{"formula": "Pr3Zn11", "sg": "Immm", "xc": "DFT (r2SCAN)", "volume [Å³ per atom]": 18.7}
{"formula": "CrFe2GaC", "sg": "P4/mmm", "xc": "DFT (r2SCAN)", "field gradient Vzz (Ga) [×10²¹ V/m²]": 3.21, "field gradient's asymmetry (Ga)": 0.11, "quadrupole coupling size (Ga) [MHz]": 13.3, "highest NQR line (Ga) [MHz]": 6.65, "field gradient Vzz (C) [×10²¹ V/m²]": -0.73, "field gradient's asymmetry (C)": 0.42}
{"formula": "Ba5Sb4(201)/CrSi2(10-10)", "xc": "r2SCAN+rVV10", "shortest distance across [Å]": 2.57}
{"formula": "CuNi2GeO6", "sg": "R3", "xc": "hybrid DFT (HSE06)", "calculated least direct gap [eV]": 0.56}
{"formula": "film of monoclinic MoO2(10-1) on Te(10-10)", "xc": "r2SCAN+rVV10 with HSE06 band edges", "remark": "this method failed a lab check: a barrier's change between two metals on one substrate", "electron barrier [eV]": 0.61, "hole barrier [eV]": -0.20}
{"formula": "BaAgSeF (102) surface", "sg": "P4/nmm", "xc": "DFT (r2SCAN)", "surface energy [J/m²]": 0.45}
{"formula": "Ca2Ni3PtSb4", "sg": "P-4m2", "xc": "DFT (r2SCAN)", "unscreened plasma energy of free electrons [eV]": 4.13, "least unscreened plasma energy over polarisations [eV]": 3.45, "lowest plasmon [eV]": 14.81, "plasmonic quality −ε1/ε2 at 633 nm": 0.30, "sunlight absorbed by an opaque piece [%]": 43, "daylight through a 10 nm film [%]": 43}
{"formula": "carbon subsulfide (C3S2)", "sg": "Cmce", "xc": "TASK", "remark": "doubtful", "hole mass (harmonic mean over directions) [m_e]": 1.088}
{"formula": "acetonitrile (C2H3N)", "sg": "Cmc2_1", "case": "external pressure of 3 GPa", "xc": "PET-OMat-S+D3(BJ) (machine-learned potential)", "volume [Å³ per atom]": 8.2}
{"formula": "TlY2Cu3O6", "sg": "C2/m", "case": "temperature: 300, grain: 50", "xc": "hybrid DFT (HSE06)", "lattice thermal conductivity in its best direction at 300 K by the Boltzmann equation in HSE06 [W/(m K)]": 16.31, "mean lattice thermal conductivity with one isotope of each element at 300 K by the Boltzmann equation in HSE06 [W/(m K)]": 11.13, "share of the heat-carrying phonons' scattering that is by four-phonon collisions at 300 K by the Boltzmann equation in HSE06 [%]": 9.0, "free path beyond which half of the heat is carried at 300 K by the Boltzmann equation in HSE06 [nm]": 117.0, "lattice thermal conductivity along a at 300 K by the Boltzmann equation in HSE06 [W/(m K)]": 8.75, "lattice thermal conductivity along b at 300 K by the Boltzmann equation in HSE06 [W/(m K)]": 8.13}
{"formula": "BaMo6Te8", "sg": "R-3", "case": "neutral Mo vacancy, 30-atom cell, from the pure elements", "xc": "DFT-PBEsol", "formation energy [eV]": 2.02}
{"formula": "fcc calcium", "case": "+3% axial strain in the [111] direction", "xc": "OFR2", "volume [Å³ per atom]": 42.2, "observed": "unstrained Ca (Fm-3m): volume = 43.34 Å³/atom (diffraction)"}
{"formula": "YNiSi3", "sg": "Cmmm", "xc": "DFT (r2SCAN)", "mean linear thermal expansion at 300 K [ppm/K]": 9.3, "mean linear thermal expansion from 300 to 1000 K [ppm/K]": 10.2, "fully quasi harmonic thermal expansion at 300 K [ppm/K]": 9.7, "mean Gruneisen parameter at 300 K": 1.54, "thermal pressure at 300 K [MPa/K]": 3.4, "zero point swelling [% of volume]": 0.56}
{"formula": "La2ScRhO6", "sg": "P2_1/c", "case": "at 300 kelvin", "xc": "DFT (r2SCAN)", "lattice thermal conductivity (a) [W/(m K)]": 5.0, "lattice thermal conductivity (b) [W/(m K)]": 4.5, "lattice thermal conductivity (c) [W/(m K)]": 5.0}
{"formula": "Nb2In", "sg": "I4/mmm", "xc": "DFT (r2SCAN)", "volume [Å³ per atom]": 19.4}
{"formula": "K2SnGeBr6", "sg": "R3", "xc": "hybrid DFT (HSE06)", "calculated band gap [eV]": 1.55}
{"formula": "RbI4Br", "sg": "P-1", "xc": "r2SCAN+rVV10", "energy above hull [meV/atom]": 67, "cohesive energy [eV/atom]": 1.96, "density [g/cm³]": 4.10, "formation energy with spin-orbit coupling [eV/atom]": -0.598}
{"formula": "AcTaON2", "sg": "P1", "xc": "DFT (r2SCAN)", "formation energy [eV per atom]": -2.24}
{"formula": "CaMn2F6", "sg": "Pbcn", "xc": "r2SCAN+DMFT at 600 K", "magnetic ions' share of the states at the poorer edge of the gap by DMFT, taken as 0 if there is no gap or a wide band sets it [%]": 0.00}
{"formula": "CrPt4AuP", "sg": "P4/mmm", "xc": "DFT (r2SCAN)", "net magnetic moment [μB per atom]": 0.57}
{"formula": "YMgAlS4", "sg": "Imma", "xc": "DFT (r2SCAN)", "highest phonon frequency [cm-1]": 457, "highest longitudinal phonon frequency at gamma [cm-1]": 457, "mean phonon frequency [cm-1]": 231, "Debye temperature of the mean phonon frequency [K]": 443, "widest phonon gap [cm-1]": 33, "zero point energy [meV/atom]": 43.0}
{"formula": "Sc2HfMn", "sg": "P4/mmm", "xc": "DFT-PBEsol", "remark": "without LO-TO splitting", "highest zone-center phonon frequency [cm⁻¹]": 218}
{"formula": "Sc4Ru3Ag", "sg": "R-3m", "xc": "DFT (r2SCAN)", "plasma frequency [eV]": 4.54, "rms Fermi velocity [×10⁵ m/s]": 5.73, "resistivity times mean free path [×10⁻¹⁶ Ω m²]": 14.6, "lowest plasma frequency [eV]": 4.52, "highest plasma frequency [eV]": 4.56, "resistivity times mean free path along best axis [×10⁻¹⁶ Ω m²]": 14.5}
{"formula": "Mo2Sb3", "sg": "C2/m", "xc": "MACE-MPA-0 (machine-learned potential)", "formation energy [eV per atom]": 0.01}